* PbCdC2N4 (space group I-42d): r²SCAN+rVV10 volume 15.0 A^3/atom
* SnGaSrH (space group P3m1), (0001) in-plane biaxial strain of +1.6%, no out-of-plane cell relaxation: MACE-MPA-0 (machine-learned potential) strain energy E_s 4.042 meV per atom, avg. in-plane stress (+ = tension) 1.765 GPa
* HfZr2CN2 (space group P3m1), V substituting for Zr (next to 6 N), 1 in 8: GGA-PBEsol a-axis length 3.218 angstrom, c-axis length 7.864 angstrom, average of the 6 shortest interatomic distances from the doping site 2.236 angstrom, change in cell volume per atom -1.800 %
* vanadium dioxide (VO2) (space group P2_1/c): r²SCAN+U fit to orders, mean field mean-field Curie temperature from energy mapping 181 K
* ceria (CeO2): GGA-PBEsol frequency of the lowest Γ-point optical mode (negative values denote imaginary frequencies) 279.8 cm-1, average high-frequency dielectric constant 7.821, direction-averaged n(0) 2.797, birefringence Δn (n_e − n_o) 0.000 [observed: electronic permittivity 5.31 (single crystal, transmissivity and reflectivity), refractive index 2.2 (cubic, at 5000 nm)]
* molybdenum ditelluride (MoTe2), tellurium-site arsenic (As_Te) in a sheet, 12.5% As substitution: HSE (remark: doubtful) IP 5.27 eV
* BeCdSiO4 (space group I-4): PBEsol, harmonic lowest Γ-point optical phonon frequency (PBEsol, negative if imaginary) 112 cm-1, highest Γ-point phonon frequency without LO-TO splitting (PBEsol) 897 cm-1, PBEsol frequency of the softest cell-doubling mode (negative values denote imaginary modes) 39 cm-1, PBEsol frequency of the most unstable phonon mode (negative, or 0 if no mode is unstable) 0 cm-1, upper edge of the PBEsol phonon spectrum 1024 cm-1, centroid of the PBEsol phonon density of states 481 cm-1
* SiS2 (space group P42/nmc): PBE+D3(BJ) frequency of the lowest Γ-point optical mode (negative values denote imaginary frequencies) 46.59 cm-1, average high-frequency dielectric constant 5.350, direction-averaged n(0) 2.313
* LaIrGe3 (space group I4mm), element: La: PBEsol, harmonic 1D u_rms (La, 298 K, PBEsol) 0.086 angstrom
* MnGaGe (space group P4/nmm): r²SCAN crystallographic density D_x 6.75 g cm⁻³, formation energy with respect to competing phases 41 meV per atom, cohesive energy 3.43 eV atom⁻¹, density of states at the Fermi level 0.43 per eV per atom
* (HF)2(H2S)(NH2F)(HOCl) system: counterpoise-corrected MP2/CBS with CCSD(T) correction for pairs relative many-body contribution to the interaction energy 33.8 %, BE of the weakest-bound monomer 29.1 kJ/mol
* metaboric acid (HBO2) (space group P2_12_12_1): HSE calculated lowest direct bandgap 9.12 eV